DFT results

| compound | space group | case | theory | remark | result | expt. |
|---|---|---|---|---|---|---|
| MnCrZr | Imma | - | r2SCAN | - | E_f -0.04 eV atom⁻¹ | - |
| Ce2PdZnO6 | R-3 | - | r2SCAN | - | E_f -2.39 eV atom⁻¹ | - |
| Sc3BC3 | P4/mmm | - | r2SCAN | - | crystallographic density D_x 3.50 g/cm3 | - |
| Mo3Si2 | P4/mbm | - | r2SCAN+D3(BJ) | - | mean density of states in a window of roughly ±0.2 eV centred on E_F 0.581 states/eV per atom | - |
| scandium pyrogermanate | P2_1/m | - | r2SCAN | - | magnetic moment 0.00 μB/atom | - |
| hcp Au | P63/mmc | started as hcp | AM05 | doubtful | E − E_fcc 3.46 meV/atom | - |
| D024 Pt3Zr | - | - | r2SCAN | - | spectral reflectance R(λ) at 450 nm 58 %; spectral reflectance R(λ) at 550 nm 56 %; spectral reflectance R(λ) at 633 nm 56 %; spectral reflectance R(λ) at 650 nm 56 % | - |
| monoclinic ZrSe3 (001)/orthorhombic BiVO4 (010) interface | - | - | r2SCAN+rVV10 | - | interfacial work of separation 0.30 J/m2; shortest interatomic distance across the interface 3.13 Å; interfacial dipole energy -0.21 eV | - |
| RuHfSi | P-62m | - | r2SCAN | has imaginary modes; without LO-TO splitting | top zone-centre optical mode 403 cm^-1 | - |
| Al4Sr11BaO16F4 | P422 | - | r2SCAN | - | energy above the hull (EAH) 1 meV/atom; cohesive energy of the solid 5.72 eV atom⁻¹; crystallographic density D_x 4.97 g/cm3 | - |
| In0.4O0.6 glass | - | Ge-on-In substitution, avg. over sites | HSE06 | this method missed its lab check; a learned potential made the glass; only 2 of 6 sites gave a value | vertical transition level (-1 → 0) relative to the valence band maximum 1.11 eV; vertical trap depth below the conduction band edge for q = -1 → 0 0.94 eV | - |
| ordered Hf0.5Zr0.5Mo2 | F-43m | - | PBEsol | - | volume per atom 17.7 Å^3/atom | - |
| Cu (001) deposited on La2O3 (0001) | - | - | r2SCAN+rVV10 | - | interfacial spacing d 2.03 Å | - |
| Sc2Ba3O6 | I4/mmm | p-type carriers | r2SCAN + SOC | - | largest ratio of power factor to scattering time at 300 K with a thermopower of at least 100 μV/K in magnitude 7.4 ×10¹⁰ W/(m K² s) | - |
| Mg5BaSb4 | P-3m1 | - | r2SCAN+rVV10 | - | energy above the hull (EAH) 12 meV/atom; cohesive energy of the solid 2.96 eV atom⁻¹; crystallographic density D_x 4.27 g/cm3; spin-orbit-corrected formation energy per atom -0.713 eV atom⁻¹ | - |
| TaNb4 | I4/m | - | HSE06 | - | mean density of states in a window of roughly ±0.4 eV centred on E_F 1.171 states/eV per atom | - |
| α-zirconium oxide phosphate | - | - | r2SCAN | - | electron–LO-phonon coupling constant α_e 4.08; conduction-band polaron binding energy 353 meV; dimensionless Fröhlich hole–phonon coupling constant 6.97; mean energy of the longitudinal polar phonons 81 meV | - |
| V3Si on AlSb(110) | - | - | r2SCAN with HSE06 band edges | this method failed a lab check: a barrier's change between two contacts on one III–V crystal; this method failed a lab check: a barrier's change between two nitrides or other such compounds on Si or Ge | Φ_Bn 0.86 eV; Φ_Bp 0.71 eV | - |
| Ni3Mo on amorphous HfO2 | - | - | r2SCAN with HSE06 band edges | a learned potential made the glass; doubtful | Φ_Bp 3.589 eV | - |
| Pu3K2O6 | C2/m | - | r2SCAN | - | DOS(E_F) (with SOC) 0.49 per eV per atom | - |
| potassium cuprate(III) | Cmcm | - | r2SCAN+U | - | volume per atom 19.6 Å^3/atom | volume = 17.33 Å³/atom (diffraction) |
| SiTeS | I2_12_12_1 | - | LDA | - | calculated energy gap 0.63 eV | - |
| divanadium phosphide | Pnma | - | PBEsol | - | E_f -0.86 eV atom⁻¹ | - |
| Y2Pd5Cu2Zn | P4/mbm | - | r2SCAN | - | electric field gradient V_zz at Zn -2.12 ×10²¹ V/m²; EFG asymmetry (Zn) 0.00; abs(C_Q) for Zn 6.25 MHz; highest nuclear quadrupole resonance frequency of zinc 1.87 MHz | - |
| In4(P2S6)3 | P21/c | - | r2SCANh | - | calculated minimum vertical gap between the valence and conduction bands 2.57 eV | - |
| CrV5Ge2 | P-4m2 | - | r2SCAN | - | DOS at E_F 0.96 per eV per atom | - |
| N0.5714Si0.4286 glass | - | H-on-N substitution | HSE06 | this method missed its lab check in oxides; a learned potential made the glass | site-to-site standard deviation of the vertical transition level (+1 → +2) relative to the valence band maximum 0.67 eV; site-to-site standard deviation of the vertical transition level (+1 → 0) relative to the valence band maximum 0.82 eV | - |
| Tl2KBrF2 | P2_1/m | - | HSE06 | - | calculated energy gap 3.49 eV | - |
| Y2ScInS6 | R3 | N on S's site, site 9b at 0.04 0.68 0.27, in the growth that favours it most | r2SCAN with HSE06 band edges | further charges may be stable | energy of defect formation with the Fermi level at the gap centre 2.36 eV | - |
| Pm-3m LiTl(110) on P63mc AlN(11-20) | - | - | r2SCAN+rVV10 | this method failed a lab check: work of separation | interfacial work of separation 1.08 J/m2 | - |
| villiaumite (sodium fluoride) | - | - | optB88-vdW | - | E_f -2.93 eV atom⁻¹ | formation enthalpy = -575 kJ/mol (298 K) |
| CdCl6 | P-1 | - | r2SCAN+rVV10 | - | m_e* (DOS) 4.9 m_0; N_c at 300 K 2.7e+20 cm⁻³; CB1–CB2 separation 0.02 eV; effective mass (holes) 4.7 m_0; valence band DOS mass 9.9 m_0; effective DOS N_v (T = 300 K) 7.8e+20 cm⁻³ | - |